{"compound": "TiW", "space_group": "Pmmn, No. 59", "method": "r2SCAN", "energy above the convex hull [meV atom⁻¹]": 52, "cohesion energy [eV/atom]": 6.33, "DOS at the Fermi level [per eV per atom]": 0.98, "bare Sommerfeld coefficient [mJ/(mol K²)]": 4.62, "crystal density [g cm⁻³]": 11.83, "formation energy E_f calculated with spin–orbit coupling (SOC) [eV/atom]": 0.011}
{"compound": "Y2Fe2Al", "space_group": "Immm", "method": "r2SCAN", "energy above the convex hull [meV atom⁻¹]": 109, "cohesion energy [eV/atom]": 4.33, "DOS at the Fermi level [per eV per atom]": 0.68, "bare Sommerfeld coefficient [mJ/(mol K²)]": 8.05, "crystal density [g cm⁻³]": 5.24}
{"compound": "Zr₃Ag₂", "space_group": "I4/mmm, No. 139", "method": "r2SCAN", "energy above the convex hull [meV atom⁻¹]": 62, "cohesion energy [eV/atom]": 4.61, "DOS at the Fermi level [per eV per atom]": 0.68, "bare Sommerfeld coefficient [mJ/(mol K²)]": 8.05, "crystal density [g cm⁻³]": 7.83}
{"compound": "Ni₅ZnGa₂", "space_group": "Cmmm, No. 65", "method": "r2SCAN", "energy above the convex hull [meV atom⁻¹]": 0.0, "cohesion energy [eV/atom]": 4.12, "DOS at the Fermi level [per eV per atom]": 0.27, "bare Sommerfeld coefficient [mJ/(mol K²)]": 5.12, "crystal density [g cm⁻³]": 9.09}
{"compound": "Ba₂Ni₂In₃", "space_group": "C2/m, No. 12", "method": "r2SCAN", "energy above the convex hull [meV atom⁻¹]": 147, "cohesion energy [eV/atom]": 3.24, "DOS at the Fermi level [per eV per atom]": 0.60, "bare Sommerfeld coefficient [mJ/(mol K²)]": 9.87, "crystal density [g cm⁻³]": 6.78}
{"compound": "LaIn2", "space_group": "Fd-3m", "method": "r2SCAN", "energy above the convex hull [meV atom⁻¹]": 42, "cohesion energy [eV/atom]": 3.54, "DOS at the Fermi level [per eV per atom]": 0.66, "bare Sommerfeld coefficient [mJ/(mol K²)]": 4.65, "crystal density [g cm⁻³]": 7.48}
{"compound": "Pt₆InBi", "space_group": "P4/mmm, No. 123", "method": "r2SCAN", "energy above the convex hull [meV atom⁻¹]": 44, "cohesion energy [eV/atom]": 5.09, "DOS at the Fermi level [per eV per atom]": 0.37, "bare Sommerfeld coefficient [mJ/(mol K²)]": 6.96, "crystal density [g cm⁻³]": 18.4, "formation energy E_f calculated with spin–orbit coupling (SOC) [eV/atom]": -0.169}
{"compound": "GaAl3", "space_group": "Pmmm", "method": "r2SCAN", "energy above the convex hull [meV atom⁻¹]": 53, "cohesion energy [eV/atom]": 3.35, "DOS at the Fermi level [per eV per atom]": 0.38, "bare Sommerfeld coefficient [mJ/(mol K²)]": 3.52, "crystal density [g cm⁻³]": 3.87}
{"compound": "La₆MgFe₂", "space_group": "Immm, No. 71", "method": "r2SCAN", "energy above the convex hull [meV atom⁻¹]": 103, "cohesion energy [eV/atom]": 3.78, "DOS at the Fermi level [per eV per atom]": 0.86, "bare Sommerfeld coefficient [mJ/(mol K²)]": 18.18, "crystal density [g cm⁻³]": 5.81}
{"compound": "Au₈Zn₂Si", "space_group": "Immm, No. 71", "method": "r2SCAN", "energy above the convex hull [meV atom⁻¹]": 42, "cohesion energy [eV/atom]": 3.25, "DOS at the Fermi level [per eV per atom]": 0.29, "bare Sommerfeld coefficient [mJ/(mol K²)]": 7.5, "crystal density [g cm⁻³]": 15.34, "formation energy E_f calculated with spin–orbit coupling (SOC) [eV/atom]": -0.078}
{"compound": "Ce₂PmSm₃N₆", "space_group": "C2/m, No. 12", "method": "r2SCAN", "energy above the convex hull [meV atom⁻¹]": 0.0, "DOS at the Fermi level [per eV per atom]": 0.39, "bare Sommerfeld coefficient [mJ/(mol K²)]": 11.0, "crystal density [g cm⁻³]": 8.19, "net magnetic moment excluding the Pm and Sm 4f moments [μB per formula unit]": 0.00}
{"compound": "CaY₃Al₂", "space_group": "Pmma, No. 51", "method": "r2SCAN", "energy above the convex hull [meV atom⁻¹]": 28, "cohesion energy [eV/atom]": 3.91, "DOS at the Fermi level [per eV per atom]": 0.64, "bare Sommerfeld coefficient [mJ/(mol K²)]": 9.00, "crystal density [g cm⁻³]": 3.69}
{"compound": "VGaAl₂", "space_group": "I4/mmm, No. 139", "method": "r2SCAN", "energy above the convex hull [meV atom⁻¹]": 2, "cohesion energy [eV/atom]": 3.98, "DOS at the Fermi level [per eV per atom]": 0.13, "bare Sommerfeld coefficient [mJ/(mol K²)]": 1.24, "crystal density [g cm⁻³]": 5.03}
{"compound": "Hg₂GaBr", "space_group": "P2₁/m, No. 11", "method": "r2SCAN+rVV10", "energy above the convex hull [meV atom⁻¹]": 82, "cohesion energy [eV/atom]": 1.73, "DOS at the Fermi level [per eV per atom]": 0.13, "bare Sommerfeld coefficient [mJ/(mol K²)]": 1.20, "crystal density [g cm⁻³]": 8.69, "formation energy E_f calculated with spin–orbit coupling (SOC) [eV/atom]": -0.216}
{"compound": "La₂Pd₃PtAs₄", "space_group": "P-4m2, No. 115", "method": "r2SCAN", "energy above the convex hull [meV atom⁻¹]": 51, "cohesion energy [eV/atom]": 4.74, "DOS at the Fermi level [per eV per atom]": 0.32, "bare Sommerfeld coefficient [mJ/(mol K²)]": 7.6, "crystal density [g cm⁻³]": 9.19, "formation energy E_f calculated with spin–orbit coupling (SOC) [eV/atom]": -0.996}
{"compound": "BaCa2Mg", "space_group": "I4/mmm", "method": "r2SCAN", "energy above the convex hull [meV atom⁻¹]": 41, "cohesion energy [eV/atom]": 1.99, "DOS at the Fermi level [per eV per atom]": 1.11, "bare Sommerfeld coefficient [mJ/(mol K²)]": 10.44, "crystal density [g cm⁻³]": 2.36}
{"compound": "SrRh₃BAs", "space_group": "Cmcm, No. 63", "method": "r2SCAN", "energy above the convex hull [meV atom⁻¹]": 89, "cohesion energy [eV/atom]": 5.13, "DOS at the Fermi level [per eV per atom]": 0.33, "bare Sommerfeld coefficient [mJ/(mol K²)]": 4.68, "crystal density [g cm⁻³]": 7.81}
{"compound": "Zr5Fe", "space_group": "C2/m", "method": "r2SCAN", "energy above the convex hull [meV atom⁻¹]": 94, "cohesion energy [eV/atom]": 5.48, "DOS at the Fermi level [per eV per atom]": 1.02, "bare Sommerfeld coefficient [mJ/(mol K²)]": 14.34, "crystal density [g cm⁻³]": 6.72}
{"compound": "HfZrNi₄Ga₂", "space_group": "P-6m2, No. 187", "method": "r2SCAN", "energy above the convex hull [meV atom⁻¹]": 0.0, "cohesion energy [eV/atom]": 5.15, "DOS at the Fermi level [per eV per atom]": 0.60, "bare Sommerfeld coefficient [mJ/(mol K²)]": 11.20, "crystal density [g cm⁻³]": 9.38, "formation energy E_f calculated with spin–orbit coupling (SOC) [eV/atom]": -0.610}
{"compound": "Hf₅Ru₃", "space_group": "P4/mmm, No. 123", "method": "r2SCAN", "energy above the convex hull [meV atom⁻¹]": 45, "cohesion energy [eV/atom]": 6.94, "DOS at the Fermi level [per eV per atom]": 0.61, "bare Sommerfeld coefficient [mJ/(mol K²)]": 11.52, "crystal density [g cm⁻³]": 13.78, "formation energy E_f calculated with spin–orbit coupling (SOC) [eV/atom]": -0.611}
{"compound": "CeIr₃", "space_group": "R-3m, No. 166", "method": "r2SCAN", "energy above the convex hull [meV atom⁻¹]": 0.0, "cohesion energy [eV/atom]": 6.99, "DOS at the Fermi level [per eV per atom]": 0.76, "bare Sommerfeld coefficient [mJ/(mol K²)]": 7.16, "crystal density [g cm⁻³]": 16.73, "formation energy E_f calculated with spin–orbit coupling (SOC) [eV/atom]": -0.664, "observed": "Sommerfeld coefficient = 21.68 mJ/(mol K²) (from the heat capacity, on a polycrystal)"}
{"compound": "Mn₂Ni₉Ge", "space_group": "P4/mmm, No. 123", "method": "r2SCAN", "energy above the convex hull [meV atom⁻¹]": 6, "cohesion energy [eV/atom]": 4.56, "DOS at the Fermi level [per eV per atom]": 0.51, "bare Sommerfeld coefficient [mJ/(mol K²)]": 14.4, "crystal density [g cm⁻³]": 8.83}
{"compound": "Sc₂TiCo₂", "space_group": "Immm, No. 71", "method": "r2SCAN", "energy above the convex hull [meV atom⁻¹]": 122, "cohesion energy [eV/atom]": 4.62, "DOS at the Fermi level [per eV per atom]": 0.61, "bare Sommerfeld coefficient [mJ/(mol K²)]": 7.25, "crystal density [g cm⁻³]": 5.18}
{"compound": "Ca₃AlN", "space_group": "Pm-3m, No. 221", "method": "r2SCAN", "energy above the convex hull [meV atom⁻¹]": 78, "cohesion energy [eV/atom]": 3.52, "DOS at the Fermi level [per eV per atom]": 0.60, "bare Sommerfeld coefficient [mJ/(mol K²)]": 7.05, "crystal density [g cm⁻³]": 2.28}
{"compound": "Rh₁₃Pt₃", "space_group": "Amm2, No. 38", "method": "r2SCAN", "energy above the convex hull [meV atom⁻¹]": 3, "cohesion energy [eV/atom]": 5.50, "DOS at the Fermi level [per eV per atom]": 1.32, "bare Sommerfeld coefficient [mJ/(mol K²)]": 49.8, "crystal density [g cm⁻³]": 14.25, "formation energy E_f calculated with spin–orbit coupling (SOC) [eV/atom]": -0.018}
{"compound": "ZrPt₅Si", "space_group": "P4/mmm, No. 123", "method": "r2SCAN", "energy above the convex hull [meV atom⁻¹]": 0.0, "cohesion energy [eV/atom]": 6.55, "DOS at the Fermi level [per eV per atom]": 0.18, "bare Sommerfeld coefficient [mJ/(mol K²)]": 2.94, "crystal density [g cm⁻³]": 16.32, "formation energy E_f calculated with spin–orbit coupling (SOC) [eV/atom]": -0.973}
{"compound": "Ca3LaIn4", "space_group": "P4/mmm", "method": "r2SCAN", "energy above the convex hull [meV atom⁻¹]": 8, "cohesion energy [eV/atom]": 3.07, "DOS at the Fermi level [per eV per atom]": 0.48, "bare Sommerfeld coefficient [mJ/(mol K²)]": 8.96, "crystal density [g cm⁻³]": 5.15}
{"compound": "ZrCo₆Ge₆", "space_group": "Immm, No. 71", "method": "r2SCAN", "energy above the convex hull [meV atom⁻¹]": 63, "cohesion energy [eV/atom]": 4.59, "DOS at the Fermi level [per eV per atom]": 0.55, "bare Sommerfeld coefficient [mJ/(mol K²)]": 16.9, "crystal density [g cm⁻³]": 8.72, "observed": "ZrCo6Ge6 (P6/mmm): density = 8.45 g/cm³"}
{"compound": "CaMnN₂", "space_group": "Pnma, No. 62", "method": "r2SCAN", "energy above the convex hull [meV atom⁻¹]": 104, "cohesion energy [eV/atom]": 4.50, "DOS at the Fermi level [per eV per atom]": 0.28, "bare Sommerfeld coefficient [mJ/(mol K²)]": 2.64, "crystal density [g cm⁻³]": 4.02}
{"compound": "SrHfPt₂", "space_group": "P4/mmm, No. 123", "method": "r2SCAN", "energy above the convex hull [meV atom⁻¹]": 59, "cohesion energy [eV/atom]": 5.88, "DOS at the Fermi level [per eV per atom]": 0.49, "bare Sommerfeld coefficient [mJ/(mol K²)]": 4.68, "crystal density [g cm⁻³]": 12.72, "formation energy E_f calculated with spin–orbit coupling (SOC) [eV/atom]": -0.973}
{"compound": "MgCuAu6", "space_group": "P4/mmm", "method": "r2SCAN", "energy above the convex hull [meV atom⁻¹]": 18, "cohesion energy [eV/atom]": 3.47, "DOS at the Fermi level [per eV per atom]": 0.31, "bare Sommerfeld coefficient [mJ/(mol K²)]": 5.84, "crystal density [g cm⁻³]": 15.8, "formation energy E_f calculated with spin–orbit coupling (SOC) [eV/atom]": -0.217}
{"compound": "Pt₃Ge", "space_group": "Cmcm, No. 63", "method": "r2SCAN", "energy above the convex hull [meV atom⁻¹]": 78, "cohesion energy [eV/atom]": 5.47, "DOS at the Fermi level [per eV per atom]": 0.43, "bare Sommerfeld coefficient [mJ/(mol K²)]": 4.04, "crystal density [g cm⁻³]": 17.28, "formation energy E_f calculated with spin–orbit coupling (SOC) [eV/atom]": -0.202}